Computed values

When Sr₂CaCu₆(BO₃)₆ (C2) is calculated with r2SCAN+U, the volume is 12 Å³ per atom.

We ran r2SCAN+rVV10 on C10H14N2O8P2Zn2 (P21/c) and found that its electron effective mass is 9.10 electron masses.

When BaHgS₂ (Pmc2₁) is calculated with r2SCAN and r2SCAN+rVV10 (remark: signs depend on the cell's orientation), the electrons' part of the Pockels coefficient (r51) is 0.59 pm/V, the electrons' part of the Pockels coefficient (r13) is 0.61 pm/V, the electrons' part of the Pockels coefficient (r23) is 0.92 pm/V, the electrons' part of the Pockels coefficient (r33) is 2.23 pm/V and the electrons' part of the Pockels coefficient (r42) is 0.91 pm/V.

We ran r2SCAN on MgTiCu4In2 (P4/mmm) and found that its mean Bader basin volume (Mg) is 5.8 Å³, its mean Bader basin volume (Ti) is 11.0 Å³, its mean Bader basin volume (Cu) is 16.6 Å³ and its mean Bader basin volume (In) is 19.5 Å³.

We ran r2SCAN+rVV10 with HSE06 band edges on substitutional Eu on the Li site (EuLi) in Li₃TlTiS₄ (P4̄3m) and found that its zero phonon line (hole capture at charge 0) is 2.61 eV, its relaxation energy (hole capture at charge 0) is 0.39 eV, its mean phonon energy (hole capture at charge 0) is 30 meV, its classical barrier to nonradiative capture (hole capture at charge 0) is 3.20 eV, its emission peak if radiative (hole capture at charge 0) is 2.22 eV and its emission width at 300 K (hole capture at charge 0) is 0.35 eV.

When Y₆C₃TeS₂ (C2/m) is calculated with r2SCAN, the interband ε2 (0.5 eV) is 2.5, the interband ε2 (0.75 eV) is 6.0, the interband ε2 (1 eV) is 6.6, the interband ε2 (1.25 eV) is 6.5, the interband ε2 (1.5 eV) is 6.5 and the interband ε2 (2 eV) is 7.8.

When AgSnP₁₄ (Pnma) is calculated with r2SCAN, the mean Bader charge (Ag) is 0.25 e, the mean Bader charge (Sn) is 0.80 e and the mean Bader charge (P) is -0.07 e.

When substitutional Sn on the Bi site (SnBi) in Bi₁₀Mo₃O₂₄ (C2) (site 4c at 0.24 0.48 0.81) is calculated with r2SCAN with HSE06 band edges, the zero phonon line (electron capture at charge 0) is 2.16 eV, the relaxation energy (electron capture at charge 0) is 1.11 eV, the mean phonon energy (electron capture at charge 0) is 46 meV, the lower bound on the Huang Rhys factor (electron capture at charge 0) is 24.3, the classical barrier to nonradiative capture (electron capture at charge 0) is 0.25 eV and the emission peak if radiative (electron capture at charge 0) is 1.06 eV.

When Ni₃Sb₄ (C2/m) (at 7.5 GPa) is calculated with PET-MAD-S 1.6 (machine-learned potential), the volume is 17 Å³ per atom.

We ran r2SCAN with HSE06 band edges on a Zn vacancy (VZn) in ordered Cd₀.₇₅Zn₀.₂₅S (P4̄3m) (in the growth that favours it most) (remark: further charges may be stable) and found that its formation energy with Fermi level at valence band top (charge +4) is 1.03 eV, its formation energy with Fermi level at valence band top (charge +3) is 1.20 eV, its formation energy with Fermi level at valence band top (charge +2) is 1.20 eV, its formation energy with Fermi level at valence band top (charge 0) is 2.71 eV, its formation energy with Fermi level at valence band top (charge -1) is 3.35 eV and its formation energy with Fermi level at valence band top (charge -2) is 4.51 eV.

We ran r2SCAN+rVV10 on Cr(110) on WC-ended W2C(110) (ζ-Fe2N structure) and found that its work of separation is 4.35 J/m², its work of adhesion (at most twice the metal's surface energy) is 4.35 J/m² and its spacing is 1.47 Å.

When U₄Re₇Si₆ (Im3̄m) is calculated with r2SCAN, the volume is 16 Å³ per atom. Experiment gives U4Re7Si6 (Im-3m) a volume of 16.36 Å³/atom (diffraction).

When ScC₃O₆H₃ (R3m) is calculated with PBEsol, the shear modulus (Hill average) is 36.32 GPa, the Young's modulus (Hill average) is 96.10 GPa, the elastic constant C11 is 162.5 GPa, the elastic constant C12 is 93.43 GPa and the elastic constant C13 is 49.33 GPa.

When Sc3As (Pnma) is calculated with r2SCAN, the plasma frequency is 1.05 eV, the rms Fermi velocity is 1.44 ×10⁵ m/s, the resistivity times mean free path is 68.9 ×10⁻¹⁶ Ω m², the lowest plasma frequency is 0.87 eV, the highest plasma frequency is 1.29 eV and the resistivity times mean free path along best axis is 45.1 ×10⁻¹⁶ Ω m².

When TaFeP (Pnma) is calculated with r2SCAN, the states at the Fermi level per eV per atom of its element (Ta 5d) is 0.24, the states at the Fermi level per eV per atom of its element (Fe 3d) is 0.40 and the states at the Fermi level per eV per atom of its element (P 3p) is 0.022.

We ran r2SCAN on Co₂ZnAl (P4/mmm) and found that its unscreened plasma energy of free electrons is 3.00 eV, its lowest plasmon is 17.75 eV, its sunlight absorbed by an opaque piece is 44 %, its daylight through a 10 nm film is 23 % and its mean interband ε2 from 800 to 2500 nm is 38.

When substitutional Nb on the Si site (NbSi) in Be₂Si₂AsP₃ (C2) is calculated with r2SCAN with HSE06 band edges, the zero phonon line (electron capture at charge +1) is 1.04 eV, the relaxation energy (electron capture at charge +1) is 0.09 eV, the emission peak if radiative (electron capture at charge +1) is 0.95 eV and the emission width at 300 K (electron capture at charge +1) is 0.16 eV.

When Cs₂KVI₆ (C2/m) is calculated with r2SCAN+U+rVV10, the hole mass (along b) is 0.79 m_e, the hole mass (along c) is 2.0 m_e and the hole mass (normal to the bc plane) is 39 m_e.

We ran r2SCAN on SrTiTeO₆ (P312) and found that its calculated least direct gap with spin-orbit coupling is 3.27 eV.

When Fr2CuMnS4 (Fddd) is calculated with r2SCAN+rVV10, the magnetic moment is 0.2 μB per atom.

When substitutional F on the O site complexed with substitutional Mg on the Zr site (FO–MgZr) in monoclinic ZrO₂ (P2₁/c) is calculated with HSE06 (remark: the host may rearrange around F_O–Mg_Zr(+1); shallow levels aren't counted), the highest stable charge is 1 e.

We ran r2SCAN on Zr₂Pd₂In (P4₂/mnm) and found that its interband ε2 (0.5 eV) is 53, its interband ε2 (0.75 eV) is 38, its interband ε2 (1 eV) is 35, its interband ε2 (1.25 eV) is 33, its interband ε2 (1.5 eV) is 27 and its interband ε2 (2 eV) is 25.

When NaPd₄Zn₈ (100) (I4/mmm) is calculated with r2SCAN, the surface energy is 1.0 J/m².

We ran r2SCAN+rVV10 on Ga₂Bi₂S₅ (P3̄m1) and found that its density of states within about 0.2 eV of the Fermi level is 0.145 states/eV per atom.